{"compound": "P4S9", "space_group": "No. 14", "method": "diffusion Monte Carlo on cohesion (with LDA's fixed nodes)", "diffusion Monte Carlo cohesive energy [eV per atom]": 3.26}
{"compound": "NOF3", "space_group": "P-3m1", "method": "the Bethe-Salpeter equation for an X-ray absorption spectrum (on r2SCAN's bands)", "F K-edge XANES first-peak cross section (BSE) [Mb]": 4.56}
{"compound": "CuCr2S4", "space_group": "Fd-3m", "system": "(110) surface, ending in CuCrS2 over S", "method": "r2SCAN meta-GGA", "work function [eV]": 5.66}
{"compound": "MgCd4ZnSe6", "space_group": "P3m1", "method": "GGA-PBEsol", "electron band mass [mₑ]": 0.08}
{"compound": "Au2BaO8Sr4", "space_group": "No. 139", "system": "Sr_Ba, defect formation energy minimized over growth conditions", "method": "r2SCAN with HSE06 band edges", "remark": "Its formation energy is below zero at every Fermi level, so either the crystal takes up this defect in bulk, or a competing phase that would limit it isn't listed", "formation energy in the 0 charge state with the Fermi level at the valence band maximum [eV]": -0.11}
{"compound": "Br6K2Na3Tl", "space_group": "No. 12", "method": "r2SCAN+rVV10", "formation energy [eV per atom]": -1.70}
{"compound": "Ag3IrY4", "space_group": "No. 166", "method": "r2SCAN meta-GGA", "second-order elastic constant C11 [GPa]": 125, "second-order elastic constant C12 [GPa]": 66.1, "second-order elastic constant C13 [GPa]": 59.4, "second-order elastic constant C33 [GPa]": 140, "second-order elastic constant C44 [GPa]": 28.7, "second-order elastic constant C14 [GPa]": 0.3}
{"compound": "BIBO (B3BiO6)", "method": "AM05", "remark": "it relaxed far from the starting structure", "compression modulus [GPa]": 47, "experiment": "bulk modulus 38 GPa (high-pressure powder XRD)"}
{"compound": "PaS3", "space_group": "No. 11", "method": "r2SCAN+rVV10", "second-order elastic constant C44 [GPa]": 27.6, "second-order elastic constant C55 [GPa]": 31.1, "second-order elastic constant C66 [GPa]": 21.8, "second-order elastic constant C15 [GPa]": 14.7, "second-order elastic constant C25 [GPa]": 12.0, "second-order elastic constant C35 [GPa]": 32.5}
{"compound": "Cu2CaSiSe4", "space_group": "I-42m", "method": "GGA-PBEsol", "formation energy [eV per atom]": -0.66}
{"compound": "GeSiTi2", "space_group": "No. 38", "method": "r2SCAN meta-GGA", "resistivity × MFP, worst axis [×10⁻¹⁶ Ω m²]": 31.4}
{"compound": "K4CeBi3S8", "space_group": "R-3m", "method": "r2SCAN+rVV10", "saturation magnetization [T]": 0.027}
{"compound": "Mn3Ni9Ga4", "space_group": "P4/mmm", "method": "r2SCAN meta-GGA", "compression modulus [GPa]": 174}
{"compound": "Ba2Bi6O27SrTa6", "space_group": "No. 71", "method": "r2SCAN meta-GGA", "electron effective mass along a [mₑ]": 0.32, "m_e* along b [mₑ]": 0.32, "c-axis electron effective mass [mₑ]": 32}
{"compound": "AtCa2O6Rb", "space_group": "No. 148", "system": "lattice fixed to that of RbSr2O6At", "method": "EV93", "calculated band gap E_g [eV]": 1.41}
{"compound": "Al2Ba2Sn2Sr", "space_group": "No. 71", "system": "119Sn Mössbauer spectrum", "method": "r2SCAN meta-GGA", "Sn isomer shift relative to CaSnO3 or SnO2 [mm/s]": 1.86, "Sn quadrupole splitting [mm/s]": 0.48, "main component V_zz of the EFG tensor at Sn [×10²¹ V/m²]": -5.58, "(V_xx − V_yy)/V_zz at the Sn site": 0.53}